Calculations on lithium-doped CuAlO2 with a dopant concentration of 10^16 cm⁻³, grown at 1100 °C and a hydrogen partial pressure of 10^0 bar with anion and copper shares of 0.7 and 0 respectively with VASP (PBEsol) (remark: hydrogen from H2 or its compound with the anion, whichever gives it the lower chemical potential) yield an acceptor energy level of 0.541 eV, a log₁₀ solid solubility (cm⁻³) of 20.50 and a supersaturation Δμ of -1.29 eV.
With GGA-PBEsol, we obtain for c-BN ((110)-plane biaxial strain: +3%) a harmonic mean of the directional hole effective masses of 0.544 m0, a strain energy per atom of 31.46 meV/atom and a half-trace of the in-plane stress tensor (compression negative) of 27.38 GPa.
With MACE-MPA-0 (machine-learned potential), we obtain for orthorhombic Fe2BaP2I2 (Immm, No. 71) (+1% strain applied along the [100] axis) (remark: doubtful: it relaxed to a cell whose proportions differ from the given one's by over 8%) a strain energy per atom of 0.438 meV/atom and a uniaxial stress (tension positive) of 0.447 GPa.
Calculations on monoclinic TaPbSrTlO6 (P2_1, No. 4) with r²SCAN yield a calculated band gap of 2.4 eV.
Calculations on monoclinic ordered Na1.5Li0.5PtS3 (C2/m, No. 12) with GGA-PBE yield a volumetric mass density of 4.81 g/cm3 and an E_coh per atom of 3.63 eV per atom.
With r2SCAN+rVV10, we obtain for tetragonal CuZr2Sb3 (P-4m2, No. 115) a net magnetic moment μ of 0.0 μ_B/atom.
Calculations on tetragonal Al5RuTi2 (P4/mmm, No. 123) with GGA-PBE (remark: doubtful: it includes the strain energy of another functional's geometry) yield an E_form of -0.3 eV per atom.
Calculations on fluorite CdF2 (under an applied pressure of 2.5 GPa) with PET-OMAD-S (machine-learned potential) (remark: without LO-TO splitting) yield a highest Γ-point phonon frequency of 313 cm⁻¹. Experimentally, CdF2 (Fm-3m) at ambient pressure has a highest zone-centre phonon of 315 cm⁻¹ (300 K, Raman scattering).
With HSE06, we obtain for Li3FeNbO5 (Cm) a calculated band gap of 2.3 eV.
With PET-OMAD-S (machine-learned potential), we obtain for hexagonal NiCu3 (P-6m2, No. 187) a bulk modulus B of 168 GPa.
Calculations on orthorhombic MgCaGe (Pnma, No. 62) with GGA-PBE yield an E_form of -0.6 eV per atom.
Calculations on trigonal NbTaC (P3m1, No. 156) (m/n superlattice, m = 1, n = 1) with PET-OMat-S (machine-learned potential) yield an elastic-constant Debye temperature TD of 412.4 K.